DFT results

At the HSE06 level, ordered Ba0.2Sr0.2Ca0.6Te (Cm) shows a calculated VBM–CBM gap of 2.16 eV.
According to PBEsol, Ba1 S2 Sn1 (P2_1/m) has a calculated VBM–CBM gap of 0.77 eV. Experiment gives Ba1 S2 Sn1 (monoclinic, P21/c) a band gap of 2.4 eV.
According to HSE06, KCaSmBr6 (P-31c) (remark: 4f levels left out) has a calculated VBM–CBM gap of 5.54 eV.
At the GW (G₀W₀@r2SCAN) level, In2 S1 Te2 (I4_1md) shows a calculated VBM–CBM gap of 2.30 eV.
At the HSE06 level, Na1 Np2 Te6 Tl3 (C2/m) shows a calculated VBM–CBM gap of 1.10 eV.
At the HSE06 level, natroxalate (disodium oxalate) shows a calculated VBM–CBM gap of 5.13 eV.
According to GW (G₀W₀@r2SCAN), O7 Sc3 V1 (C222_1) has a calculated VBM–CBM gap of 3.09 eV.
According to WC, ordered Cd0.8Hg0.2Se (I-4m2) has a calculated VBM–CBM gap of 0.22 eV.
According to PBEsol, ordered Mg0.5Zn0.5ZrRh (Imma) has a calculated VBM–CBM gap of 0.00 eV.
At the DD-r2SCANH level, SiI3 (R-3) shows a calculated VBM–CBM gap of 4.99 eV.
At the LAK level, 27R-silicon carbide (R3m) (+1.6% biaxial strain in the (0001) plane, other dimensions held) shows a calculated VBM–CBM gap of 2.79 eV. Measurements on unstrained SiC (hexagonal, P63mc) find a band gap of 2.86 eV (single crystal).
According to r2SCAN, Ag3 In1 La3 Mg2 (Amm2) has a calculated VBM–CBM gap of 0.00 eV.
At the HSE06 level, Cu2 O9 Ti4 (C2/m) shows a calculated VBM–CBM gap of 2.26 eV.
According to PBEsol, K2Pb2S3 (C2/m) has a calculated VBM–CBM gap of 1.20 eV.
At the r2SCAN+U level, Ba3Ce2O5Cl2 (I4/mmm) shows a calculated VBM–CBM gap of 0.19 eV.
At the HSE06 level, Ag1 La5 Te8 (I-4) shows a calculated VBM–CBM gap of 1.59 eV.
At the GW (G₀W₀@r2SCAN) level, Ag3Co(CN)6 (P-31m) shows a calculated VBM–CBM gap of 5.47 eV.
According to HSE06, KZnGa2P3 (Ama2) has a calculated VBM–CBM gap of 0.80 eV.
At the rVV10 level, tetrafluoromethane phase II (at 6 GPa) shows a calculated VBM–CBM gap of 9.69 eV.
According to r2SCAN, the (100) Hf1 O8 Si1 Ti2 surface (Imm2) (9.6 Å film) has a calculated VBM–CBM gap of 1.62 eV.
According to r2SCAN+D3(BJ), HfSHBr (R3m) has a calculated VBM–CBM gap of 2.58 eV.
According to r2SCAN, La3In2Ga4 (C2/m) has a calculated VBM–CBM gap of 0.00 eV.
At the SCAN+rVV10 level, BaSb (C2/m) shows a calculated VBM–CBM gap of 0.00 eV.
According to r2SCAN, ordered Ba0.5Ca1.5Zn (P4mm) has a calculated VBM–CBM gap of 0.00 eV.
At the HSE06 level, ZrSnO3 (R-3) shows a calculated VBM–CBM gap of 2.94 eV.
At the r2SCAN+rVV10 level, Mg1 Mn2 P4 Rh2 (P2_1/c) shows a calculated VBM–CBM gap of 0.00 eV.
According to revTPSS, rhombohedral lanthanum aluminum oxide (R-3c) has a calculated VBM–CBM gap of 3.76 eV. When LaAlO3 (R-3c) is measured, the band gap is 5.6 eV (single crystal, optical measurement).
At the HSE06 level, CsCdP (P4/nmm) shows a calculated VBM–CBM gap of 1.06 eV.
According to HSE06, C8H7FO3 (C2) has a calculated VBM–CBM gap of 4.44 eV.
According to HSE06, Au1 Cu1 Sb2 Sn2 (P-4m2) has a calculated VBM–CBM gap of 0.00 eV.
At the rVV10 level, ordered GaSe0.75S0.25 (Cm) shows a calculated VBM–CBM gap of 0.52 eV.
According to HSE06, Ba1 Ca1 O6 Sn1 Zr1 (F-43m) has a calculated VBM–CBM gap of 5.65 eV.